DFT results

SrGaSiH in P3m1, +3.6% biaxial strain in the (0001) plane; PBEsol; cell length a 4.299 Å; lattice constant c 4.696 Å; calculated density 4.119 g/cm3; out-of-plane strain normal to (0001) -2.972 % [observed: unstrained SrGaSiH (P3m1): a = 4.188, c = 5.003 Å (diffraction)]
K2VO(P2O7) in P4bm, #100; r2SCAN+U; computed smallest direct band-gap energy E_g,dir 2.61 eV
AgFePdF6 in Pmma, #51; r2SCAN+U; calculated density 4.81 g/cm3; decomposition energy ΔE_d (compound minus competing phases) 60 meV atom⁻¹
ZnTe, doped with 10^18.3 cm⁻³ N, grown at 1000 °C with anion share 0.45 and 10^−1 bar of hydrogen, annealed at 500 °C; VASP (PBEsol); base-10 logarithm of the hole concentration per cm³ 18.88; acceptor energy level 0.0447 eV; decimal logarithm of the solubility in atoms per cubic centimetre 17.29; supersaturation (μ − μ_sat) 0.262 eV
NaSnF3 in P63mc; HSE06; computed VBM–CBM gap 5.32 eV
Cs3ScV2O8 in P-3m1, #164; r2SCAN; static k value 12.9
Na2ZnGeO4 in Pc, #7; DD-r2SCANH with spin-orbit coupling; difference between the lowest direct and fundamental band gaps (E_dir − E_g) in DD-r2SCANH 0.03 eV
BaGeO2Te in Ima2, #46; r2SCAN+rVV10; net magnetization 0.00 μ_B/atom